Calculated properties

We ran r²SCAN+rVV10 on C6H5N5 in Cc and found that its volume is 9.3 Å³ per atom. In the lab, it shows a volume of 9.66 Å³/atom (298 K, diffraction).
We ran r²SCAN with spin–orbit coupling on conduction electrons in potassium diselenide (K2Se2) in P-62m (remark: The undoped crystal's own electrons and holes change the coefficient by 10 μV/K or more up to 10¹⁸ per cm³ at 900 K, and the second set's often at heavier doping and lower temperature too. Those values hang on the gap, and on giving electrons and holes the same relaxation time. r2SCAN usually makes a gap too narrow. HSE06 gives these bands a gap of 1.54 eV) and found that its (PF/τ)_max (300 K) is 30 ×10¹⁰ W/(m K² s), its (PF/τ)_max (600 K) is 71 ×10¹⁰ W/(m K² s) and its (PF/τ)_max (900 K) is 110 ×10¹⁰ W/(m K² s).
We ran HISS on AlB2-type manganese diboride (remark: not the ground state) and found that its DOS near EF (about ±0.4 eV) is 0.307 states/eV per atom, its near-EF spin polarization is 37.22 % and its largest local spin magnetic moment μ_spin is 3.753 μB. As measured, MnB2 (P6/mmm) has an ordered moment of 2.6 μB (for Mn, 77 K).
When AgScS2 in P-421m is calculated with PET-OMAD-S (machine-learned potential) (remark: without LO-TO splitting), the ω_max(Γ) is 313 cm⁻¹.
We ran r2SCAN on SrZnAl3 in I4mm and found that its main component Vzz of the EFG tensor at Sr is 2.25 ×10²¹ V/m², its Sr quadrupolar asymmetry parameter ηQ is 0.00, its size of the Sr NMR quadrupolar coupling CQ is 16.6 MHz, its highest nuclear quadrupole resonance frequency of strontium is 2.77 MHz, its main component Vzz of the EFG tensor at Zn is -2.71 ×10²¹ V/m² and its Zn quadrupolar asymmetry parameter ηQ is 0.00.
We ran HSE06 on electrons trapped by the film itself in amorphous Al40O60 (remark: this method failed its lab check; a learned potential made the glass) and found that its std. dev. of the -1/-2 charge transition level (above VBM, over sites) is 0.51 eV and its std. dev. of the 0/-2 charge transition level (above VBM, over sites) is 0.34 eV.
When C8H20Br2N2 in P21/c is calculated with HSE06, the computed energy gap is 6.22 eV.
We ran r2SCAN on Co3Hf2 in Cmce and found that its free-carrier plasma frequency is 2.23 eV, its square root of the mean-square Fermi velocity is 2.01 ×10⁵ m/s, its ρ0 × λ is 21.6 ×10⁻¹⁶ Ω m², its plasma frequency along the direction where it is lowest is 1.79 eV, its maximum plasma frequency is 2.84 eV and its ρ0λ along the best axis is 14.0 ×10⁻¹⁶ Ω m².
When Cu2Ni3Co3Nb4 in Pm ((001) plane strained biaxially by +1.6%) is calculated with HSE06, the volume is 13.0 Å³ per atom.
We ran HSE06 on V4PdSe8 in F-43m and found that its computed spin-resolved band gap (one channel) is 0.83 eV.
When C5H5Br5 in P21/c (at 2 GPa) is calculated with r²SCAN+D3(BJ), the a is 10.18 Å, the unit-cell parameter b is 8.091 Å, the c-axis length is 10.78 Å, the theoretical density is 3.534 g/cm3, the mean nearest-neighbor separation is 1.375 Å and the shortest C–neighbor distance in the first coordination shell is 1.083 Å. When C5H5Br5 (P21/c) is measured, a = 10.635, b = 8.46, c = 11.203 Å (single crystal, 150 K, single-crystal X-ray diffraction, on the paper's own axes).
When ordered Zr0.5Ti0.5Bi2 in I422 is calculated with r²SCAN+rVV10, the color coordinate L* is 81, the color coordinate a* is 0.00, the b* coordinate in CIELAB colour space is -1 and the C*ab is 1.
When Mn2Nb2O7 in C2/m is calculated with r²SCAN+U, the incompressibility is 104 GPa.
When AlZn3Ni4 in P4/mmm is calculated with r2SCAN, the N_3d(EF) of Ni in states/(eV·Ni atom) is 0.46, the N_3d(EF) of Zn in states/(eV·Zn atom) is 0.010 and the N_3p(EF) of Al in states/(eV·Al atom) is 0.30.
We ran HISS on the CuBSSe(010) surface in Cc (14.4 Å thick film) and found that its CBM depth below vacuum is 3.53 eV.
We ran r2SCAN on PtCu2Au8 in C2/m and found that its free-carrier plasma frequency is 7.09 eV, its square root of the mean-square Fermi velocity is 10.2 ×10⁵ m/s, its ρ0 × λ is 10.3 ×10⁻¹⁶ Ω m², its plasma frequency along the direction where it is lowest is 6.98 eV, its maximum plasma frequency is 7.18 eV and its ρ0λ along the best axis is 10.1 ×10⁻¹⁶ Ω m².